Computed values

NiO (P63/mmc) / HSE06 / calculated direct band gap 4.58 eV / volumetric mass density 6.79 g/cm^3 / energy above the convex hull of competing phases 28 meV atom⁻¹ [measured: NiO (R-3m): band gap = 4.0 eV (powder, O K-edge x-ray emission and absorption); NiO (bunsenite, Fm-3m): density = 6.67 g/cm³]
sapphire (Al2O3) / optB88-vdW / calculated direct band gap 6.13 eV [measured: optical gap = 8.8 eV (corundum (alpha), 300 K, optical spectroscopy)]
TmZn3P3 (P63/mmc) / r2SCAN (remark: 4f levels left out) / calculated direct band gap 1.58 eV
V2Ba2RbF11 (No. 139) / HSE06 / calculated direct band gap 3.56 eV
orthorhombic Ta2CaO6 / r2SCAN+rVV10 / calculated direct band gap 4.13 eV
VNaSi2O6 (No. 15) / r2SCAN / calculated direct band gap 1.10 eV
Be3SeS2 (Imm2) / HSE06 / calculated direct band gap 3.76 eV / calculated fundamental gap including spin–orbit effects 3.59 eV / volumetric mass density 3.11 g/cm^3 / energy above the convex hull of competing phases 11 meV atom⁻¹
TiZrPb2O6 (No. 107) / HSE06 / calculated direct band gap 3.87 eV